an estimate of Ce³⁺'s light (PBEsol ΔSCF and a learned potential's force constants, scaled to measurement) gives monoclinic Na<sub>2</sub>Li<sub>2</sub>Sr<sub>2</sub>CaSi<sub>2</sub>N<sub>6</sub> in Cm an est. Ce(III) 5d-to-4f transition energy in emission of 1.26 eV.